At the r2SCAN+rVV10 shifted to the HSE06 gap level, Zr3SeCl7 in P3m1 shows a calculated energy difference ΔE (absorption onset minus band gap) of 0.11 eV, a direct absorption onset at α = 10 μm⁻¹ of 1.68 eV, a direct optical absorption coefficient α at λ = 589 nm of 7.5 per μm and a maximum theoretical PV efficiency for a 0.5-micrometer-thick absorber (direct absorption only) of 25.5 %. At the r²SCAN level, SmKF4 in Pnma shows a volume per atom of 14.6 A^3/atom. In experiments on it, the volume is 15.10 Å³/atom (diffraction).